DFT results

formula & symmetry & system & method & result & experiment \\
\hline
MgSnF6 & C2/m & - & HSE06+BSE & lowest direct exciton binding energy 2.559 eV; lowest dipole-allowed exciton energy 5.577 eV; refractive index n at 589 nm with electron-hole interaction 1.459 & - \\
MgHfTiO5 & Cmc2_1 & - & HSE06+BSE & lowest direct exciton binding energy 1.069 eV; lowest dipole-allowed exciton energy 3.957 eV; threshold energy for strong absorption (10 per micrometer) 4.169 eV; 589 nm reflectivity 12.93 %; n(589 nm) 2.123 & - \\
spinel Na2WO4 & - & - & HSE06+BSE & lowest direct exciton binding energy 2.676 eV; lowest dipole-allowed exciton energy 4.290 eV; refractive index n at 589 nm with electron-hole interaction 1.784 & refractive index 1.679 (powder, at 589 nm, grain immersion) \\
K6OSe2 & P-3m1 & +3% shear strain between [1-100] and [0001] & HSE06+BSE & lowest direct exciton binding energy 0.681 eV; lowest dipole-allowed exciton energy 2.008 eV & - \\